- Sc6Ge2SbTe3 (C2/m, monoclinic): r²SCAN C46 -6.1 GPa
- beta-TeO2 (Pbca): r²SCAN+rVV10 pressure shift rate of the highest-frequency vibrational mode 4.6 cm-1/GPa, mode Grüneisen parameter γ of the highest optical phonon 0.18, minimum mode Grüneisen parameter γ_min (ω ≥ 50 cm-1) -0.9, bulk modulus 29 GPa; vs measured: bulk modulus 51.3 GPa (orthorhombic)
- Hf2N2S (Immm, orthorhombic), substitutional Al on the Hf site: r²SCAN with HSE06 band edges (remark: further charges may be stable) charge-state transition level (3+/−) referenced to the VBM 0.24 eV, charge-state transition level (3+/−) under the CBM 2.96 eV
- Ni5AsSe2 (I4/mmm, tetragonal): r²SCAN+rVV10 ωp 3.52 eV, root-mean-square Fermi velocity 3.14 ×10⁵ m/s, ρλ 14.1 ×10⁻¹⁶ Ω m², minimum unscreened plasma frequency 1.48 eV, plasma frequency along the direction where it is highest 4.19 eV, resistivity × MFP along the best axis 10.2 ×10⁻¹⁶ Ω m²
- ScNiIn (P-62m): r²SCAN Vzz(Sc) 1.29 ×10²¹ V/m², EFG asymmetry parameter η at the Sc site 0.26, modulus of the scandium nuclear quadrupole coupling e²Qq/h 6.87 MHz, highest pure quadrupole resonance frequency of scandium 1.46 MHz, Vzz(In) 7.20 ×10²¹ V/m², EFG asymmetry parameter η at the In site 0.57
- LiNbO3-type ZnSnO3, substitutional F on the O site, in the growth that favours it most: r²SCAN with HSE06 band edges defect formation energy at mid-gap -1.05 eV
- BiAuTe2 (Pnma, orthorhombic): r²SCAN+rVV10 E_above_hull 128 meV per atom, cohesive energy 2.90 eV per atom, ρ 8.43 g/cm^3, E_form (SOC) -0.013 eV per atom
- Fe4Rh5Cu (P4/mmm): r²SCAN magnetic moment at the Cu site 0.07 μ_B
- glassy Hf33.33O66.67, electrons trapped by the film itself: HSE (remark: this method failed its lab check; a learned potential made the glass) SD of the (0/-1) level above EV over sites 0.13 eV, SD of the (-1/-2) level above EV over sites 0.27 eV, SD of the (0/-2) level above EV over sites 0.13 eV
- PbO (Imm2, orthorhombic): GGA-PBEsol V/N 19.2 Å³ per atom; vs measured: PbO (P4/nmm): volume 19.63 Å³/atom (78 K, diffraction)
- α-Al2O3, substitutional Cl on the O site complexed with substitutional Si on the Al site: HSE charge-state transition level (2+/0) referenced to the VBM 6.08 eV, charge-state transition level (2+/0) under the CBM 2.02 eV, charge-state transition level (0/−) referenced to the VBM 7.21 eV, charge-state transition level (0/−) under the CBM 0.90 eV
- ordered NbGe0.5Si0.5Sb (P-4m2, tetragonal), 121Sb Mössbauer spectrum: r²SCAN antimony isomer shift referenced to InSb 0.72 mm/s, quadrupolar coupling constant at the Sb nucleus -2.89 mm/s, Vzz(Sb) 6.60 ×10²¹ V/m², EFG asymmetry parameter η at the Sb site 0.05
- KAsF4 (C2, monoclinic), +1.5% biaxial strain in the (001) plane: r²SCAN unit cell dimension b 4.611 Å, lattice constant c 6.062 Å, ρ 3.048 g/cm^3, nearest-neighbor distance averaged over all atoms 1.982 Å, largest As–ligand distance in the first coordination shell 1.926 Å, out-of-plane strain normal to (001) -1.632 %
- Ge(SeO3)2 (P2_1/c, monoclinic), substitutional As on the Ge site: HSE charge-state transition level (+/−) referenced to the VBM 3.68 eV, charge-state transition level (+/−) under the CBM 2.15 eV
- rhombohedral Sb(0001)/tetragonal TaMoN(001) interface: r²SCAN+rVV10 ideal work of separation (W_sep) 0.92 J/m², d_min (film–substrate) 2.90 Å, interfacial contact potential 1.47 eV
- ordered Hf0.5Ti0.5MoN2 (P2/m, monoclinic): PET-MAD-S 1.6 (machine-learned potential) V/N 10.4 Å³ per atom
- LaBiO2Se (P2_1/m, monoclinic), -3% uniaxial strain along [001]: r²SCAN V/N 21.0 Å³ per atom
- Hf4SnS8 (R-3m, rhombohedral): HSE computed electronic band gap Eg with SOC included 0.00 eV
- α-TiPd, -1.2% biaxial strain in the (100) plane: HSE12 lowest Γ-point phonon frequency excluding acoustic modes (imaginary reported as negative) 81.91 cm⁻¹
- orthorhombic ZnSiN2 (Pna21), (110) surface, ending in ZnN over Zn, from the bulk band edges: HSE E_vac − E_VBM 7.29 eV
- HfOs (Pm-3m): r²SCAN per-atom electron population of the occupied Hf(5d) states 3.0, band center ε_5d − EF of occupied Hf states -3.33 eV, per-atom electron population of the occupied Os(5d) states 7.0, band center ε_5d − EF of occupied Os states -3.02 eV
- 1T-ZrSe2 (P-3m1): HSE computed smallest direct band-gap energy Eg,dir 1.88 eV; vs measured: smallest direct gap 1.61 eV
- LaMn2GeN (Cmcm, orthorhombic): r²SCAN computed smallest direct band-gap energy Eg,dir 0.14 eV
- LiSbAt4 (C2/m, monoclinic): r²SCAN+rVV10 per-atom electron population of the occupied Sb(5s) states 2.0, centre of gravity of the occupied Sb 5s states with respect to the top of the valence band -8.54 eV, per-atom electron population of the occupied Sb(5p) states 2.6, centre of gravity of the occupied Sb 5p states with respect to the top of the valence band -3.55 eV, per-atom electron population of the occupied At(6p) states 5.3, centre of gravity of the occupied At 6p states with respect to the top of the valence band -1.71 eV
- LaCeI4 (P2/m, monoclinic): HSE computed bandgap 0.00 eV
- Ba3In2Ge2 (Immm, orthorhombic): r²SCAN (remark: metallic, and in good metals electrons carry most of the heat) ratio of bulk modulus to shear modulus 1.61, speed of longitudinal sound waves 3.41 km/s, vt 1.99 km/s, mean sound speed 2.21 km/s, Debye temperature TD 202 K, minimum lattice thermal conductivity 0.39 W/m·K
- HfAl2Ge (I4/mmm): r²SCAN bulk resistivity times mean free path along the axis where the product is largest 15.0 ×10⁻¹⁶ Ω m²
- Ba2CaWO6 (C2/m, monoclinic), n-type carriers: HSE06 with spin–orbit coupling maximum S²σ/τ at room temperature 15 ×10¹⁰ W/(m K² s), maximum S²σ/τ at 600 K 42 ×10¹⁰ W/(m K² s), maximum S²σ/τ at 900 K 62 ×10¹⁰ W/(m K² s)
- FeAu2ScO6 (C2/c): r²SCAN+U heat of formation -1.41 eV per atom
- ordered CuIn0.5Ga0.5Te2 (I-42m, tetragonal): DFT-LDA lowest Γ-point phonon frequency excluding acoustic modes (imaginary reported as negative) 44.44 cm⁻¹
- WSi2 on CdTe(001): r²SCAN specific interface energy γi 2.05 J/m²
- SrSc2O4 (Pnma, orthorhombic), Sc-site vacancy, site 4c at 0.07 0.25 0.39: r²SCAN with HSE06 band edges (remark: further charges may be stable) PL FWHM (300 K, electron capture, initial charge -2) 0.64 eV